Calculated properties

- Bi2O4Sr (R-3m, rhombohedral), +4.5% uniaxial strain along [11-20], other dimensions held: r²SCAN+D3(BJ) energy relative to the unstrained cell 13.74 meV/atom, uniaxial stress, positive in tension 4.900 GPa
- Sr2IrPtIn4 (Amm2): DFT-r2SCAN states at the Fermi level 0.41 per eV per atom
- Fe3Y (R-3m, rhombohedral): DFT-r2SCAN spin moment of Fe 2.71 μB; vs expt.: ordered moment = 1.77 μB (polycrystal, for Fe, 2 K, mean over Fe sites)
- B4DyV (Pbam, orthorhombic): DFT-r2SCAN (remark: metallic, and in good metals electrons carry most of the heat) bulk over shear modulus 1.06, longitudinal sound speed 8.31 km/s, transverse sound speed 5.37 km/s, mean sound speed 5.90 km/s, Debye temperature 816 K, minimum lattice thermal conductivity 2.3 W/(m K)
- AmAu2O16S4 (C2/m, monoclinic): DFT-r2SCAN nearest neighbours (S–O) 1.46 Å, nearest neighbours (Au–O) 2.00 Å, nearest neighbours (Am–O) 2.45 Å
- Cl4F2K2V (C2/m, monoclinic): r²SCAN+U+rVV10 largest spin moment within a sphere 0.74 μB
- AlNbO4 (P2), P substituting for O (site 4 of 6), 1 in 24: SCAN+rVV10 net spin moment of the cell 1 μB
- A15 SnZr3 (Pm-3n, cubic), (210) surface: DFT-r2SCAN surface energy 1.58 J/m2
- I4Si (Pa-3, cubic): r²SCANh energy of formation -0.46 eV/atom; vs expt.: formation enthalpy = -189.5 kJ/mol (298 K)
- Ge6Ir7Mn4 (Im-3m, cubic), Cu substituting for Ir (6-fold site), 1 in 14: DFT-PBEsol (remark: not the ground state) density of states within about 0.4 eV of the Fermi level 0.571 states/eV per atom, spin polarisation near the Fermi level 12.53 %, net spin moment of the cell 32.7 μB, largest spin moment on one atom 3.770 μB
- RbLiZnH4 (P21/m): DFT-HSE06 calculated band gap 5.26 eV
- Ba2Cu(BO3)2 (C2/m): DFT-HSE06 calculated least direct gap 3.95 eV